Calculated properties

When AlAgS₂ (space group P3m1, no. 156) (under uniaxial strain of +0.75% in the [0001] direction) is calculated with HSE06@PBE, the calculated direct band gap is 2.906 eV. Experiment gives unstrained AlAgS2 (I-42d) a band gap of 3.13 eV (single crystal, room-temperature gap).
When Tl₅Te₃ (space group I4/mcm, no. 140) is calculated with r²SCAN+rVV10, the mass density is 9.19 g/cm^3, the energy relative to the most stable decomposition products is -28 meV/atom, the atomisation energy per atom is 2.75 eV/atom and the Fermi-level density of states is 0.31 per eV per atom. In the lab, it shows a density of 9.29 g/cm³ (Cr5B3 type, X-ray density, X-ray diffraction).
When FeF2 (space group C2/m) is calculated with r²SCAN+U (remark: the magnetic order is undecided), the largest site-resolved magnetic moment is 3.51 Bohr magnetons, the net magnetization is 1.22 T and the energy advantage of parallel spin alignment over the best alternative arrangement is 0.0 meV per magnetic atom. Measurements on FeF2 (P42/mnm) find an ordered moment of 4 μB (for Fe, 23 K). Measurements on FeF2 (amorphous) find a saturation moment per atom of 1.3 μB (film, approximate; saturated at high field, below 21 K, magnetization).
We ran PBEsol on Mg₂Sb (space group Fm3̄m, no. 225) and found that its lowest zone-center optical phonon frequency (negative if imaginary) is 167.4 cm^-1.
We ran PBE on zinc blende BAs (+1.5% equibiaxial strain in (001)) and found that its strain energy E_s is 5.639 meV/atom and its mean biaxial stress (tension positive) is 4.193 GPa.
When cassiterite (SnO₂) (initial symmetry Pnnm) is calculated with rigid-ion Morse (force field), the energy relative to the rutile phase is 0.000 meV/atom.
When InPdLi₂ (space group F4̄3m, no. 216) is calculated with PBEsol, the square-wire resistivity ρ (w = 8 nm, T = 300 K) is 20.0 micro-ohm cm.
When TiHfN₂ (space group P6̄m2, no. 187) (lattice parameters set to HfZrN₂ values) is calculated with r²SCAN (remark: without LO-TO splitting), the ω_max(Γ) is 562 cm^-1.
We ran r²SCAN+rVV10 on BeCuF₄ (space group P2₁/c, no. 14) and found that its cell volume per atom is 11.2 Å³/atom.
We ran r²SCAN on Ba₂NBr (space group R3̄m, no. 166) and found that its calculated direct band gap is 1.307 eV.
We ran MS2 on a sheet of InS (two layers, parallel, S over In) and found that its E_vac − E_VBM is 6.28 eV.
We ran r²SCAN+U on MoTaO₄ (space group I4₁md, no. 109) and found that its calculated minimum vertical gap between the valence and conduction bands is 2.24 eV.
We ran r²SCAN on PtLaGe (space group I4₁md, no. 109) and found that its ρ(300 K) is 120.2 micro-ohm cm.
We ran PBE on Re₂ZrSi₂ (space group I4/mmm, no. 139) and found that its cell volume per atom is 16.3 Å³/atom.
When W2MoO9 (space group Cmmm) is calculated with HSE06@PBE, the calculated direct band gap is 2.555 eV.
When Bi₂PbAgK₄ (space group Pma2, no. 28) is calculated with r²SCAN+rVV10, the mass density is 4.96 g/cm^3, the energy relative to the most stable decomposition products is 53 meV/atom, the atomisation energy per atom is 2.26 eV/atom and the Fermi-level density of states is 0.14 per eV per atom.
We ran r²SCAN+rVV10 on CaSrAs₂O₇ (space group C2, no. 5) and found that its mass density is 3.92 g/cm^3, its energy relative to the most stable decomposition products is 37 meV/atom and its atomisation energy per atom is 5.05 eV/atom.
We ran r²SCAN on MnLi₃Sb₂ (space group P4̄m2, no. 115) and found that its largest site-resolved magnetic moment is 4.08 Bohr magnetons, its net magnetization is 0.37 T, its magnitude of the spin polarization at the Fermi level is 100 % and its energy advantage of parallel spin alignment over the best alternative arrangement is 39 meV per magnetic atom.
When NbWSi₄ (space group Cmme, no. 67) is calculated with r²SCAN, the cell volume per atom is 14.0 Å³/atom.
When PdBaBr₆ (space group R3̄, no. 148) is calculated with r²SCAN, the mass density is 4.94 g/cm^3 and the atomisation energy per atom is 2.88 eV/atom.
When AsH₄Cl₂P (space group P1, no. 1) is calculated with r²SCAN, the mass density is 2.02 g/cm^3, the energy relative to the most stable decomposition products is 122 meV/atom and the atomisation energy per atom is 2.51 eV/atom.
We ran PBEsol on TaVC2 (space group P-3m1) and found that its elastic-constant Debye temperature T_D is 638.1 K.
When TaYSiO₆ (space group P1̄, no. 2) is calculated with PBE, the mass density is 5.84 g/cm^3, the energy relative to the most stable decomposition products is 52 meV/atom and the atomisation energy per atom is 7.01 eV/atom.
When Al₃Pt₂ (space group P3̄m1, no. 164) is calculated with PBEsol, the ρ(300 K) is 6.2 micro-ohm cm.